Crystal; Space group; System; experiment; Method; Remark; Result
GdI6Na2Tl; #5; -; -; r2SCAN+rVV10 shifted to the HSE06 gap; -; "onset of direct absorption at 1 per μm 4.15 eV; calculated onset above band gap 0.39 eV; onset of direct absorption at 10 per μm 5.07 eV; direct absorption at 589 nm 0.00 per μm; efficiency of an ideal solar cell 0.5 μm thick by direct absorption 0.0 %"
α-trilithium borate; -; p-type carriers; -; r2SCAN + SOC; -; "Seebeck coefficient at 600 K (doping 1e+18 per cm³) 777 μV/K; Seebeck coefficient at 600 K (doping 1e+19 per cm³) 579 μV/K; Seebeck coefficient at 600 K (doping 1e+20 per cm³) 381 μV/K; Seebeck coefficient at 600 K (doping 1e+21 per cm³) 186 μV/K"
HfZrNbTe6; P3m1; +1.6% biaxial strain in the (0001) plane, other dimensions held; -; r2SCAN+rVV10; -; lowest optical phonon at the zone centre (negative if imaginary) 18.33 cm⁻¹
RbSbO2; C2/c; -; -; MACE-MPA-0+D3(BJ) (machine-learned potential); -; volume 20.9 Å³ per atom
Fe6Mn3PdPt2; #25; substitutional gold on the platinum site (AuPt) (next to 6 Fe, 6 Mn, 1 Pd and 1 Pt), 1/4 substitution; -; r2SCAN meta-GGA; -; "density of states within about 0.4 eV of the Fermi level 0.562 states/eV per atom; spin polarisation near the Fermi level -47.13 %; net spin moment of the cell 60.03 μB; largest spin moment on one atom 3.945 μB"
MgS0.375Se0.625/MgS0.3125Se0.4375Te0.25 on InP(110); -; -; -; HSE06 + SOC; -; "electron barrier from the first layer into the second 0.097 eV; hole barrier from the first layer into the second -0.801 eV; calculated first layer's gap 3.640 eV; calculated second layer's gap 2.936 eV"
Hf3N4Na (0001); #194; -; -; GGA-PBEsol; -; work function 2.34 eV
FeSi2; P4/mmm; (110) surface, 9.5 Å film; bulk FeSi2 (orthorhombic β, Cmce): band gap = 0.85 eV (298 K, direct); HSE06 hybrid DFT; -; calculated band gap 0.00 eV
SnSr4Te5; #139; -0.75% axial strain in the [001] direction; -; GW (G0W0@PBE); -; calculated band gap 1.23 eV
Cu2Ge2Y (103); #139; -; -; r2SCAN meta-GGA; -; surface energy 1.05 J/m²
TiPt2Al; P4/mmm; neutral Al-on-Ti antisite, under -1% of biaxial strain in the (001) plane, 48-atom cell; -; GGA-PBEsol; -; "mean outward shift of the defect site's first shell of neighbours 0.008 Å; largest shift of a host atom 0.053 Å"
O9Si3SnSr; #188; -; -; r2SCAN meta-GGA; signs depend on the cell's orientation; second-harmonic coefficient (d22) 0.57 pm/V
Ba2Hf3S8; #12; -; -; r2SCAN+rVV10; -; "energy above hull 54 meV/atom; cohesive energy 5.81 eV/atom; density 5.07 g/cm³; formation energy with spin-orbit coupling -2.025 eV/atom"
Ba9La2S12; #12; -; -; r2SCAN+rVV10; -; "energy above hull 51 meV/atom; cohesive energy 5.26 eV/atom; density 4.23 g/cm³"
Cs2ZrO3 (caesium zirconate); #63; substitutional tantalum on the zirconium site (TaZr), 1/6 substitution; -; PET-OMat-S+D3(BJ) (machine-learned potential); -; substitution energy 0.93 eV
TlAlF4 (thallium tetrafluoroaluminate); #123; -; -; HSE06 hybrid DFT; -; calculated band gap 5.48 eV
CaTe2; #140; p-type carriers; -; HSE06 + SOC; -; "Seebeck coefficient at 600 K (doping 1e+18 per cm³) 395 μV/K; Seebeck coefficient at 600 K (doping 1e+19 per cm³) 271 μV/K; Seebeck coefficient at 600 K (doping 1e+20 per cm³) 107 μV/K"
FeO4Zn3; #4; -; -; r2SCAN+U; -; "largest atomic moment 3.29 μB; magnetisation 0.00 T; lead of parallel spins over the best other order -47 meV per magnetic atom"
Al10CeRu2; #63; 99Ru Mössbauer resonance; -; r2SCAN meta-GGA; -; "isomer shift against Ru metal (Ru) -0.33 mm/s; quadrupole coupling (Ru) 0.18 mm/s"
Ni12SnSb3; P4/mmm; -; -; r2SCAN meta-GGA; -; states at Fermi level with spin-orbit coupling 0.76 per eV per atom
HgO6Zn5; #12; -; -; r2SCAN meta-GGA; -; volume 10.6 Å³ per atom
NaCl-type magnesium selenide; -; 300 K; -; r2SCAN meta-GGA; -; "frequency below which heat is carried in 100 nm grains (50%) 104 cm-1; frequency below which heat is carried in 100 nm grains (90%) 156 cm-1"
H4Li2O6Te; #12; -; -; optB88-vdW; -; net moment 0.00 μB per atom
ordered ZnGe0.5Si0.5As2; #82; p-type carriers; -; HSE06 + SOC; -; "highest power factor over relaxation time (300 K) 8.4 ×10¹⁰ W/(m K² s); highest power factor over relaxation time (600 K) 31 ×10¹⁰ W/(m K² s); highest power factor over relaxation time (900 K) 61 ×10¹⁰ W/(m K² s)"
dolomite (calcium magnesium dicarbonate); -; substitutional promethium on the calcium site (PmCa); -; r2SCAN with HSE06 band edges; 4f levels left out; "transition level above valence band (+1/0) 5.26 eV; transition level below conduction band (+1/0) 1.95 eV; transition level above valence band (0/-1) 5.64 eV; transition level below conduction band (0/-1) 1.57 eV; transition level above valence band (-1/-2) 6.64 eV"
AuRhSc; #194; -; -; r2SCAN meta-GGA; -; volume 16.7 Å³ per atom
BaCrF5; #19; -; -; r2SCAN+U; -; mean spins with what they induce (Cr) 3 μB
FS3SbSe2; #1; -; -; r2SCAN+D3(BJ); without LO-TO splitting; top optical phonon 457 cm⁻¹
C2H3O7PU; P21/c; -; -; r2SCAN+rVV10; -; "elastic constant (C11) 144 GPa; elastic constant (C12) 37.5 GPa; elastic constant (C13) 12.9 GPa; elastic constant (C22) 131 GPa; elastic constant (C23) 8.2 GPa; elastic constant (C33) 29.9 GPa"
MnGeO3 (manganese metagermanate); #15; -; MnGeO3 (Pbca): volume = 12.20 Å³/atom (diffraction); GGA-PBEsol; not the ground state; volume 11.8 Å³ per atom
Ga2(TeO3)3·3H2O; #161; -; -; r2SCAN meta-GGA; -; "electrons per atom (filled shells, Ga 4s) 0.5; band centre from the valence band top (filled shells, Ga 4s) -6.39 eV; electrons per atom (filled shells, Ga 4p) 0.8; band centre from the valence band top (filled shells, Ga 4p) -4.23 eV; electrons per atom (filled shells, H 1s) 0.4; band centre from the valence band top (filled shells, H 1s) -7.39 eV"
stannite Cu2GeHgS4; #121; -; -; r2SCAN meta-GGA; -; highest polar longitudinal frequency 381 cm-1